Benchmark for Ni2SiO4 (Fd-3m)

Heat capacity at 300 K: lab: 120.8 J/(mol K) (heat capacity, 298.15 K, evaluated compilation) | calculated: r2SCAN+U 122.5 J/(K mol Ni2SiO4); r2SCAN+U, quasi-harmonic to first order, at constant pressure, with the electrons' part, if any 122.5 J/(K mol Ni2SiO4)
Highest zone-center phonon (calculated without LO-TO splitting): lab: 848 cm⁻¹ (Raman); 849 cm⁻¹ (spinel, Raman) | calculated: PET-OMat-S (machine-learned potential) 805.8 cm⁻¹; rigid-ion Morse (force field) 891.9 cm⁻¹; Hartree-Fock 906.9 cm⁻¹; r2SCAN+U 838 cm⁻¹; SevenNet-0 (machine-learned potential) 781 cm⁻¹; hybrid DFT (HSE06) 845.3 cm⁻¹; DFT (PBEsol) 793.1 cm⁻¹; PBEsol+U 816 cm⁻¹; DFT (r2SCAN) 832.4 cm⁻¹
Bulk modulus: lab: 214 GPa (γ (spinel), 298 K, isothermal) | calculated: PBE0 225 GPa; rigid-ion Morse (force field) 200.8 GPa; rev-vdW-DF2 208 GPa; hybrid DFT (HSE06) 223 GPa; vdW-DF3-opt2 213 GPa; r2SCAN+U, Reuss's bound at 300 K 216 GPa; PET-OMat, Reuss's bound at 300 K, on a structure that the potential relaxed and DFT didn't 190 GPa; r2SCAN+rVV10 232 GPa; DFT (PBE) 197 GPa; PBE+U 195 GPa; DFT (PBEsol) 222 GPa; DFT-LDA 243 GPa; HSEsol 241 GPa; DFT (r2SCAN) 227 GPa
Transverse speed of sound: lab: 4.5 km/s (spinel, polycrystal, sample density 5.12 g/cm3) | calculated: rigid-ion Morse (force field) 4.564 km/s; DFT (r2SCAN) 4.481 km/s; MACE-MPA-0 (machine-learned potential) 4.664 km/s; DFT (PBEsol) 4.11 km/s; r2SCAN+U 4.54 km/s
Lattice constant a: lab: 8.02 Å (spinel, high-pressure phase) | calculated: r2SCAN+U 8.057 Å; DFT (PBE) 8.124 Å; B3LYP 8.114 Å; hybrid DFT (HSE06) 8.047 Å; HSEsol 7.974 Å; r2SCANh 8.025 Å; PBE0 8.043 Å; r2SCAN+D3 8.022 Å; MS2 8.034 Å; DFT (PBEsol) 8.021 Å; r2SCAN+rVV10 8.02 Å; DFT-LDA 7.923 Å; RPBE 8.201 Å; LAK 8.111 Å
Debye temperature: lab: 708 K (single crystal, from elastic constants, mean sound speed from measured single-crystal elastic constants) | calculated: r2SCAN+U 717 K; DFT (PBEsol) 653.5 K; MACE-MPA-0 (machine-learned potential) 729.4 K; DFT (r2SCAN) 708.5 K; rigid-ion Morse (force field) 714.9 K